First-principles data

HSE06 run on C22H34Co2N2O20 (space group P-1, #2) finished: calculated energy band gap = 3.75 eV
HSE06 run on cesium cadmium sulfide (Cs2CdS2) (space group Ibam, #72) finished: lattice parameter a = 7.487 angstrom, length of lattice vector b = 13.97 angstrom, c lattice constant = 6.787 angstrom, density ρ = 4.138 g/cc, mean distance to the closest neighbouring atom = 2.973 angstrom
r2SCAN run on Cl3F6Na2 (space group C2/c, #15) finished: average Bader volume per Na atom = 8.4 Å³, average Bader volume per Cl atom = 22.8 Å³, average Bader volume per F atom = 16.0 Å³
r2SCAN run on calcium nickel phosphide (CaNi5P3) (space group Cmcm, #63) finished: partial DOS of Ca 3d states at EF per eV and Ca atom = 0.22, partial DOS of Ni 3d states at EF per eV and Ni atom = 0.51, partial DOS of P 3p states at EF per eV and P atom = 0.32
GW (G0W0@r2SCAN) run on sodium fluoride (NaF5) (space group I41/amd, #141) finished: photon energy at which the absorption coefficient reaches 10 μm⁻¹ = 2.228 eV, reflectance R at λ = 589 nm = 40.91 %, real refractive index (589 nm) = 4.548, Im(ñ) at 589 nm = 0.041, real refractive index (193 nm) = 0.353, Im(ñ) at 193 nm = 0.352
HSE06 run on barium titanium oxide (BaTi2O5) (space group C2, #5) finished: average volume per atom = 12.7 A^3/atom; vs measured: volume 12.70 Å³/atom (293 K, diffraction)
PBEsol run on intermetallic HfZrCu2Ga2 (space group P-6m2, #187) finished: ω_log = 15.0 meV, product λ⟨ω²⟩ of EPC constant and mean square phonon frequency = 62 meV²
r2SCAN run on CrB-type ScSi (space group Cmcm, #63) (remark: without LO-TO splitting) finished: highest phonon wavenumber at q = 0 (without LO–TO splitting) = 394 1/cm
PBEsol run on strontium tantalum oxide (SrTa4O11) (space group P6322, #182) finished: harmonic mean of the directional hole effective masses = 1.248 m0
r2SCAN+rVV10 run on CH8BeF4LiNO (space group P21/c, #14) finished: zz component of the Li electric-field-gradient tensor in its principal axis system = -0.066 ×10²¹ V/m², EFG asymmetry parameter η at the Li site = 0.51, magnitude of CQ(Li) = 0.064 MHz, maximum lithium nuclear quadrupole resonance (NQR) frequency = 0.034 MHz, zz component of the Be electric-field-gradient tensor in its principal axis system = -0.119 ×10²¹ V/m², EFG asymmetry parameter η at the Be site = 0.75
r2SCAN run on SrYAg2 (space group P4/mmm) finished: real part of the relative permittivity at 633 nm = -1.4, dielectric loss factor ε″ at 633 nm wavelength = 5.1
r2SCAN run on D023-Ga3Zr (space group I4/mmm, #139), Ga/Zr site exchange, charge: 0 finished: total energy change on exchanging the positions of two nearby atoms = 2.39 eV
r2SCAN run on intermetallic NbVWMo2 (space group P21/m, #11) finished: average Bader volume per Nb atom = 14.9 Å³, average Bader volume per V atom = 11.2 Å³, average Bader volume per W atom = 18.5 Å³, average Bader volume per Mo atom = 16.8 Å³
r2SCAN run on švenekite (As2CaH4O8) (remark: has imaginary modes) finished: optical dielectric constant = 2.75, RI = 1.66, birefringence magnitude = 0.062, reflectance R (hν < Eg) = 0.061, αel = 14.3 Å³ per formula unit, largest ωLO among the polar modes = 3549 1/cm
PBEsol run on La2Fe2Al2C (space group C2/m), -0.8% biaxial strain in the (001) plane (remark: without LO-TO splitting) finished: highest phonon wavenumber at q = 0 (without LO–TO splitting) = 842 1/cm
r2SCAN run on aluminum vanadium oxide (AlVO4) (space group I-4, #82) finished: low-frequency dielectric constant = 4.5
r2SCAN+rVV10 run on Al2O3–Y2O3–La2O3 glass (62 mol% Al2O3, 31 mol% Y2O3, 7 mol% La2O3) (remark: a learned potential made the glass) finished: density ρ = 4.131 g/cc, Young's modulus of elasticity = 123.188 GPa, mean cationic coordination number ⟨CN⟩ = 5.233, avg. bond length = 2.062 angstrom, ΔE_form = -3.463 eV/atom
r2SCAN run on magnesium potassium gallium sulfide (Mg2KGaS4) (space group I-42m, #121) finished: formation energy per atom = -1.38 eV/atom
r2SCAN+U+rVV10 run on cesium potassium nickel chloride (CsKNi2Cl8) (space group R-3, #148) finished: me* (DOS) = 16 m0, effective DOS Nc (T = 300 K) = 1.6e+21 per cm³, ΔE to next CB (same spin) = 0.00 eV, hole mass = 6.3 m0, hole density-of-states effective mass = 8.2 m0, Nv at 300 K = 5.9e+20 per cm³
r2SCAN with HSE06 band edges run on BN3Sr3 (space group P4/mmm, #123), substitutional beryllium impurity at the boron site, in the growth that favours it most finished: defect formation energy at the valence band maximum (q = 0) = 0.66 eV, defect formation energy at the valence band maximum (q = -1) = 0.69 eV
r2SCAN with hybrid band edges run on amorphous Al0.7Y0.3O1.09N0.27 on GaN (remark: a learned potential made the glass; this method failed a lab check: barrier for electrons) finished: electron tunneling barrier = 1.552 eV
r2SCAN+rVV10 run on In2O3-ZnO-SnO2 glass (molar ratio 35.1:48.6:16.2) (remark: a learned potential made the glass) finished: ion-clamped dielectric constant = 4.47, static dielectric constant = 16.0
HSE06 run on silver rubidium bismuth sulfide (AgRbBi2S4) (space group C2, #5) finished: calculated minimum direct band gap = 2.007 eV
r2SCAN+rVV10 run on potassium neodymium yttrium sulfide (K2NdYS4) (space group P2/m, #10) (remark: 4f levels left out) finished: E above hull = 5 meV per atom, density ρ = 3.45 g/cc